Computed values

Compound, Space group, System, Method, Remark, Result, measured
Ni₂AlSi₃, "P4̄m2, #115", -, r2SCAN, -, volume per atom 13.2 Å³ per atom, -
anatase (titania), -, under 7.5 GPa, LDA, -, volume per atom 10.6 Å³ per atom, "TiO2 (I41/amd) at ambient pressure: volume = 11.37 Å³/atom (298 K, diffraction)"
Au₂BrCl, "Pmma, #51", "temperature: 300, carriers: holes, doping: 19", AMSET in r2SCAN with spin-orbit coupling, -, μ_p at 300 K from AMSET 51 cm² V⁻¹ s⁻¹; AMSET thermopower at 300 K for 10¹⁹ cm⁻³ hole doping 289 uV/K, -
NaTlO₂, "R3̄m, #166", -, PBEsol, -, min. optical phonon freq. at Γ (imag. as negative) 132.3 cm^-1; mean κ_lat (T = 300 K) 5.383 W/(m K); in-plane (⊥ c) lattice thermal conductivity at 300 K 6.288 W/(m K); c-axis lattice thermal conductivity at 300 K 3.572 W/(m K); isotropic average of the lattice thermal conductivity tensor at 300 K in the absence of isotopic disorder 5.389 W/(m K), -
La₂CBr, "P6₃/mmc, #194", -, r2SCAN, -, magnetic moment per atom 0.00 μB/atom, -
InGaN₂, "P4̄m2, #115", -, PBEsol, -, C33 219.4 GPa; C44 103.8 GPa; Poisson's ratio (Hill) 0.300; H_V (empirical estimate) 11.04 GPa; longitudinal sound velocity v_l (polycrystalline) 6.215 km/s; polycrystalline transverse sound velocity 3.324 km/s, -
Ag3V2F14, C2/m, -, r2SCAN+U, -, volume per atom 16.4 Å³ per atom, -
TiWNi₂(110), "P4/mmm, #123", film thickness 3.7 Å, r2SCAN+rVV10, doubtful: it includes the strain energy of another functional's geometry, surface energy σ 2.59 J/m², -
KSnP, "P6₃mc, #186", -, r2SCAN+rVV10, -, magnetic moment per atom 0.00 μB/atom, -
CaIn₂Sn, "P4/mmm, #123", -, r2SCAN, -, ρ 6.19 g/cm^3; energy relative to competing phases 38 meV/atom; cohesive energy 2.94 eV/atom; total DOS at the Fermi energy 0.44 per eV per atom, -
PdAl, "P2₁3, #198", -, PBEsol, -, lattice parameter a 4.850 Å; ρ 7.764 g/cm^3; mean NN distance 2.547 Å, "a = 4.867 Å (FeSi type (B20), high-temperature phase); PdAl (rhombohedral, R-3): density = 7.75 g/cm³ (298 K, X-ray density, X-ray diffraction)"
1T-tantalum(IV) sulfide, "P3̄m1, #164", "2D sheet, thickness of 3 layers", PBE+D3(BJ), -, energy of cleavage 0.62 J/m², -
LaHfSbO₆, "P6₃22, #182", -, r2SCAN, -, computed band-gap energy 4.29 eV, -
BN (boron nitride), "F4̄3m, #216", -2% (111) biaxial strain, PBEsol on HSE06 bands with spin–orbit coupling, -, orientation-averaged electron mobility at 300 K 1457 cm² V⁻¹ s⁻¹; directionally averaged electron mobility in the plane of the applied strain at T = 300 K 1535 cm² V⁻¹ s⁻¹; electron mobility μ_e normal to the strain plane at 300 K 1301 cm² V⁻¹ s⁻¹; isotropically averaged hole mobility (T = 300 K) 562.0 cm² V⁻¹ s⁻¹; hole mobility at 300 K averaged over directions in the strained plane 717.9 cm² V⁻¹ s⁻¹; hole mobility perpendicular to the strained plane at 300 K 250.3 cm² V⁻¹ s⁻¹, "BN (cubic, F-43m): hole mobility = 500 cm²/(V s) (5e+18 carriers per cm³, Hall mobility, p-type); unstrained BN (cubic, F-43m): electron mobility = 200 cm²/(V s) (300 K)"
NaCu2S2, P-3m1, -, PBEsol with the coupling to phonons, -, Sommerfeld coefficient 9.34 mJ/(mol K²), -
H-phase Ti₂CS, -, +2% (0001) biaxial strain, r2SCAN, -, volume per atom 12.8 Å³ per atom, unstrained Ti2CS (P63/mmc): volume = 12.49 Å³/atom (diffraction)
B3 aluminium phosphide, -, uniaxial strain ε = +0.8% along [001], PBEsol on HSE06 bands with spin–orbit coupling, -, "orientation-averaged electron mobility at 300 K 546.2 cm² V⁻¹ s⁻¹; electron mobility along the stress direction at 300 K 676.2 cm² V⁻¹ s⁻¹; μ_n (⊥ stress, avg., 300 K) 481.2 cm² V⁻¹ s⁻¹; isotropically averaged hole mobility (T = 300 K) 110.0 cm² V⁻¹ s⁻¹; μ_p (∥ stress, 300 K) 100.4 cm² V⁻¹ s⁻¹; average hole mobility perpendicular to the stress at 300 K 114.8 cm² V⁻¹ s⁻¹", "unstrained AlP (F-43m): electron mobility = 80 cm²/(V s) (295 K, Hall mobility)"
LaAuTe, "Pnma, #62", -, r2SCAN, -, volume per atom 29.3 Å³ per atom, -
K2O, P-62m, -, HSE06+D3, -, formation energy from the elements -1.16 eV/atom, "K2O (Fm-3m): formation enthalpy = -361.5 kJ/mol, or -1.249 eV/atom (298 K)"
EuPdPt2, R-3m, -, r2SCAN, -, ρ 14.29 g/cm^3; cohesive energy 5.24 eV/atom; total DOS at the Fermi energy 1.29 per eV per atom, -
Ra₂Pd₂Ag, "Immm, #71", -, PBEsol with the coupling to phonons, -, Sommerfeld coefficient 6.57 mJ/(mol K²), -
Pb (metallic lead), "I4₁/amd, #141", -, PET-OMAD-S (machine-learned potential), doubtful: the cell is unstable against strain in DFT, C11 -70.22 GPa; C12 154.3 GPa; C13 20.47 GPa; C33 69.49 GPa; C44 0.25 GPa, -
Hf2IrSi2, P4/mbm, -, linear response in r2SCAN, -, electron-phonon coupling constant λ (r2SCAN) 0.35, -
GaBPSb, "P3m1, #156", -, PBEsol+SOC, -, orientationally averaged effective hole mass (harmonic average) 0.233 m_0, -
KTaF₆ (potassium hexafluorotantalate), "Cmme, #67", -, r2SCAN, -, magnetic moment per atom 0.00 μB/atom, -
NaGe2, P-3m1, on the lattice of SrGe2, LDA, -, min. optical phonon freq. at Γ (imag. as negative) 100.1 cm^-1, -
Cs₂HfO₃, "Cmcm, #63", -, HSE06, -, computed band-gap energy 5.54 eV, -
Na2PdAs2, Cmcm, -, r2SCAN+rVV10, -, formation energy from the elements -0.50 eV/atom, -
CaMgPd2, Fm-3m, "wavelength: 633, thickness: 10", PBEsol, -, "CIELAB b* 8; CIE 1976 a,b chroma 9; α_sol (flat surface) 28 %; T_vis (daylight, 10 nm thick film) 45 %; width of the photon-energy interval showing hyperbolic behaviour 0.00 eV; difference in reflectivity between polarization directions at a wavelength of 633 nm 1 points", -
Na₂ZnNCl, "P4/mmm, #123", -, HSE06, -, computed minimum direct energy gap 3.52 eV, -
ThNI (thorium nitride iodide), "P4/nmm, #129", -, "r2SCAN, of the electrons alone, at long wavelengths", -, optical anisotropy Δn 0.257; optical index n 2.387, -
B₂NP, "P3m1, #156", +1.5% (0001) biaxial strain, GFN1-xTB (tight binding), -, volume per atom 9.2 Å³ per atom, -